First-principles data

CaBi₂O₆ (space group #162), hole-type charge carriers | r2SCAN+SOC (remark: The holes are so heavy that they may hop rather than move in bands, which the calculation assumes) | Seebeck coefficient at 900 K (doping 1e+18 per cm³): 892 μV/K | Seebeck coefficient at 900 K (doping 1e+19 per cm³): 698 μV/K | Seebeck coefficient at 900 K (doping 1e+20 per cm³): 499 μV/K | Seebeck coefficient at 900 K (doping 1e+21 per cm³): 302 μV/K
CrB-type YCo (space group Cmcm) | r²SCAN | bulk modulus: 70 GPa
Ag2Pb3Br8 (space group C2/m) | r2SCAN+rVV10 | volume: 32.8 Å³/atom
CuGe₂As₃ (space group #44) | PET-OMAD-S (machine-learned potential) (remark: without LO-TO splitting) | highest zone-center phonon frequency: 272 cm-1
DyEr₃ (space group #194) | r²SCAN | density: 8.77 g/cm³ | states at Fermi level: 0.85 per eV per atom
I4/mmm In(101) on Pnma BeAl2O4(100), fit 3 | r2SCAN+rVV10 with HSE06 band edges (remark: this method failed a lab check: a barrier's change between two metals on one substrate) | electron barrier: 4.38 eV | hole barrier: 4.02 eV
LiPtGe (space group #194) | r2SCAN+rVV10 | net magnetic moment: 0.00 μB/atom
MgHfRuIr (space group #216) | r²SCAN | wavelength (dip in reflectance): 470 nm | reflectance (dip in reflectance): 33 %
Au₄Ge (space group #65) | r²SCAN | resistivity times mean free path along worst axis: 10.5 ×10⁻¹⁶ Ω m²
BaPdWO₆ (space group #149) | r²SCAN | electron density of states mass: 6.3 m_e | effective density of conduction states at 300 K: 4e+20 per cm³ | distance to the next conduction band: 0.29 eV | hole mass: 1.7 m_e | hole density of states mass: 2.7 m_e | effective density of valence states at 300 K: 1.1e+20 per cm³
Hg(PF₆)I (space group #1) | r2SCAN+rVV10 | exfoliation energy: 24.4 meV/Å² | exfoliation energy: 66 meV/atom | exfoliation energy without relaxing the layer: 38.3 meV/Å² | layer step in vacuum level: 2.76 eV
ErZnGa (space group #186) | r²SCAN | unscreened plasma energy of free electrons: 2.63 eV | least unscreened plasma energy over polarisations: 1.62 eV | lowest plasmon: 14.21 eV | plasmonic quality −ε1/ε2 at 633 nm: 0.31 | sunlight absorbed by an opaque piece: 44 % | daylight through a 10 nm film: 24 %
La₈RhIr₃Au₃ (space group #166) | r²SCAN | formation energy: -0.82 eV/atom
AgCuSbO₄ (space group #74) | r2SCAN+U | energy above hull: 48 meV/atom | density: 6.61 g/cm³ | formation energy with spin-orbit coupling: -1.063 eV/atom
bowieite (Rh₂S₃) | PBE | lattice constant a: 8.539 Å | lattice constant b: 6.037 Å | lattice constant c: 6.183 Å; vs experiment: a = 8.462, b = 5.985, c = 6.138 Å (diffraction, on the paper's own axes)
Ca₂LaNi₄Al₂ (space group #12) | r²SCAN | reflectance (450 nm): 55 % | reflectance (550 nm): 55 % | reflectance (633 nm): 57 % | reflectance (650 nm): 58 %
Mg₃InAlO₆ (space group #160), neutral O monovacancy (site 6 of 6), periodic cell with 33 atoms | HSE12s | computed widest gap near the Fermi level: 2.423 eV | computed gap between filled and empty levels: 2.423 eV
Zn2SiO4-V (space group Imma), at 600 K | r²SCAN | lattice thermal conductivity (a): 3.4 W/(m K) | lattice thermal conductivity (b): 3.0 W/(m K) | lattice thermal conductivity (c): 2.3 W/(m K)
Zr₂SnS₂Se₄ (space group #156), -1.2% strain applied along the [112̄0] axis | HSE06+D3(BJ) | volume: 22.9 Å³/atom
melt-quenched amorphous Mo₆₂B₃₈ (at.%) | r²SCAN (remark: a learned potential made the glass; this method failed its lab check) | total thermal conductivity (100 K): 2.12 W/(m K) | total thermal conductivity (150 K): 3.04 W/(m K) | total thermal conductivity (200 K): 3.91 W/(m K) | total thermal conductivity (250 K): 4.77 W/(m K) | total thermal conductivity (400 K): 7.36 W/(m K) | total thermal conductivity (500 K): 9.13 W/(m K)
BiPoCl (space group #156) | r²SCAN | r2SCAN gap without the coupling: 1.11 eV
NiSO₄ (space group #62) | r2SCAN+U shifted to the HSE06 gap | refractive index at 589 nm (along a): 1.73 | refractive index at 589 nm (along b): 1.76 | refractive index at 589 nm (along c): 1.73; vs experiment: NiSO4 (Cmcm): refractive index = 1.723 (powder, at 589 nm, greatest principal value, grain immersion in white light)
CoZnAs (space group #129) | r²SCAN | field gradient Vzz (Co): -2.27 ×10²¹ V/m² | field gradient's asymmetry (Co): 0.00 | quadrupole coupling size (Co): 23.1 MHz | highest NQR line (Co): 4.95 MHz | field gradient Vzz (Zn): -4.07 ×10²¹ V/m² | field gradient's asymmetry (Zn): 0.00
SrMgSbF (space group P4/nmm), Mg vacancy, in the growth that favours it most | r2SCAN with HSE06 band edges (remark: further charges may be stable) | formation energy with Fermi level at valence band top (charge +2): 1.48 eV | formation energy with Fermi level at valence band top (charge 0): 1.80 eV | formation energy with Fermi level at valence band top (charge -2): 2.46 eV
Ba2SrSc4O9 (space group R-3m) | SevenNet-0 (machine-learned potential) | elastic constant C44: 43.58 GPa | highest zone-centre vibration of the computed cell: 710.2 cm⁻¹ | Poisson's ratio (Hill average): 0.281 | longitudinal speed of sound in a polycrystal: 6.444 km/s | transverse speed of sound in a polycrystal: 3.556 km/s | elastic Debye temperature: 482.7 K
Sc₄Se₃S (space group #65) | r2SCAN, quasi-harmonic to first order | mean linear thermal expansion at 300 K by r2SCAN: 12.3 10⁻⁶/K | mean linear thermal expansion from 300 to 1000 K by r2SCAN: 13.2 10⁻⁶/K | mean Grüneisen parameter at 300 K by r2SCAN: 1.66 | thermal pressure coefficient at 300 K by r2SCAN: 3.27 MPa/K
NaCrP₂S₆ (space group #14) | r²SCAN | mean electron effective mass: 13.00 m_e
ScTaVO6 (space group P42nm) | HSE06 | electronic permittivity: 5.33 | refractive index: 2.31 | birefringence: 0.044 | reflectance below the gap: 0.156 | electronic polarisability: 14.1 Å³ per formula unit
Ca₄Pd₂AgAu (space group #166) | r²SCAN | interband ε2 (0.5 eV): 13 | interband ε2 (0.75 eV): 13 | interband ε2 (1 eV): 18 | interband ε2 (1.25 eV): 22 | interband ε2 (1.5 eV): 25 | interband ε2 (2 eV): 7.9
NbTiC₂ (space group #123), lattice parameters set to ZrTiC₂ values | HSE06 | density of states within about 0.2 eV of the Fermi level: 0.273 states/eV per atom | mean Fermi velocity: 7.548 10⁵ m/s
Y₂BiH₃ (space group #12) | r²SCAN | mean Bader basin volume (Y): 15.5 Å³ | mean Bader basin volume (Bi): 39.2 Å³ | mean Bader basin volume (H): 8.8 Å³
Hg2Cu3S5 (space group R3m) | r2SCAN+D4 | density of states within about 0.2 eV of the Fermi level: 0.628 states/eV per atom